First-principles data

At the r²SCAN level, VS (Cmcm) shows a volume of 13.3 Å³/atom. Experiment gives VS (P63/mmc) a volume of 14.21 Å³/atom (diffraction).